First-principles data

Rb3 S3 Tl1 [C2/m] by r²SCAN+rVV10 → E above hull 0.0 meV atom⁻¹, E_coh 3.08 eV/atom, ρ_calc 3.90 g cm⁻³, ΔE_f with SOC -1.064 eV/atom
Li2GeO3 [Cmc21] by LDA → G_iso 43.5 GPa, aggregate Young's modulus 111 GPa, isotropic transverse contraction ratio 0.273, second-order elastic constant C11 139 GPa, second-order elastic constant C12 53.8 GPa, second-order elastic constant C13 56.2 GPa
Ba3 S7 Zr2 [P42/mnm] by r²SCAN-L → a 7.115 Å, unit cell dimension c 25.353 Å; vs experiment: a = 7.071, c = 25.418 Å (n=2 Ruddlesden-Popper, tetragonal, single crystal, 100 K, single-crystal X-ray diffraction)
Sc3 Si2 Zn4 [P-62m] by r²SCAN → elastic constant C11 192 GPa, elastic constant C12 45.5 GPa, elastic constant C13 65.9 GPa, elastic constant C33 184 GPa, elastic constant C44 97.2 GPa
SrCaTl [Pnma] by PBEsol → ρ_calc 5.31 g cm⁻³, DOS at the Fermi level 0.84 per eV per atom
Ba1 Ge1 Pd2 Sb1 [P4/nmm] by r²SCAN → N(E_F) including spin-orbit coupling 0.53 per eV per atom
Ce2Sm2C2I2Br3 [C2/m] by r²SCAN+rVV10 (remark: 4f levels left out) → N(E_F) including spin-orbit coupling 0.15 per eV per atom
AlH2P3O10·2H2O [P2/c] by r²SCAN+rVV10 → hole band mass in a direction inclined at 3° to [001] 2.2 m0, b-axis hole mass m_h,b 4.9 m0, hole effective mass at 3° from the normal to the bc plane 25 m0